crystal & symmetry & system & expt. & method & remark & result \\
\hline
ZrTiS3Se & P3m1, trigonal & +3.6% [1-100]/[0001] shear strain & - & hybrid DFT (HSE06) & - & calculated electronic band gap 0.7 eV \\
gamma-CsPbI3 & - & - & formation enthalpy -538.9 kJ/mol (solution calorimetry in DMSO) & DFT-PBE & - & formation energy per atom -1.1 eV/atom \\
SiGe2N4 & P21/m, monoclinic & neutral germanium vacancy defect (site 1 of 2), supercell of 28 atoms & - & DFT-PBEsol & - & maximum atom-resolved spin moment 0.682 μ_B \\
Li6AgBiO6 & R-3m & - & - & DFT (r2SCAN) & - & calculated electronic band gap 1.2 eV \\
Si3Ge5 & Pmm2, orthorhombic & (100)-plane biaxial strain: -1.5% & - & PET-OMat-S (machine-learned potential) & - & volume per atom 22 Å³/atom \\
CaNH & R3m, rhombohedral & - & - & DFT (r2SCAN) & without LO-TO splitting & highest-frequency Γ mode without LO–TO splitting 3335 cm-1 \\
LiCdScF6 & P-31c, trigonal & - & - & DFT (r2SCAN) & - & ρ_calc 4.09 g/cm^3; decomposition energy ΔEd (compound minus competing phases) 21 meV atom⁻¹; cohesive energy (E_coh) 4.74 eV/atom \\
GeBr2 & Pbcn, orthorhombic & - & - & optB86b-vdW & - & calculated smallest direct band-gap energy Eg,dir 1.81 eV \\
BaAu2SiS4 & I222 & - & - & hybrid DFT (HSE06) & - & calculated electronic band gap 1.9 eV \\
SrCd2As2 & P-3m1, trigonal & (0001) slab, 14.7-Å-thick slab & - & PBE+D3 & - & valence band maximum below the vacuum level 4.1 eV \\
MnGaAsTe & P-4m2, tetragonal & - & - & DFT (r2SCAN) & - & max. atomic moment 3.94 μ_B; saturation magnetic polarisation Js 0.01 T; modulus of the electron spin polarization P(EF) 43 %; energy by which FM order is favored over the best competing order -360 meV per magnetic atom \\
Bi2CoO2F4 & P-1, triclinic & - & - & r2SCAN+U & - & calculated smallest direct band-gap energy Eg,dir 2.56 eV \\
brucite MgH2O2 & - & (0001)-plane biaxial strain: +3% & unstrained MgH2O2 (P-3m1): volume 8.15 Å³/atom (diffraction) & r2SCAN+rVV10 & - & volume per atom 8 Å³/atom \\
AlTaO4 & F-43m, cubic & - & AlTaO4 (alumotantite, Pbcn): density 7.47 g/cm³ & hybrid DFT (HSE06) & - & calculated smallest direct band-gap energy Eg,dir 6.45 eV; ρ_calc 3.20 g/cm^3; decomposition energy ΔEd (compound minus competing phases) 66 meV atom⁻¹ \\
MnPO3F & P-3m1 & - & - & r2SCAN+rVV10 & - & ρ_calc 3.49 g/cm^3; cohesive energy (E_coh) 5.21 eV/atom \\
low-cristobalite AlPO4 & C2221, orthorhombic & - & AlPO4 (P3221): volume 12.88 Å³/atom (298 K, diffraction) & DFT (r2SCAN) & - & volume per atom 15 Å³/atom \\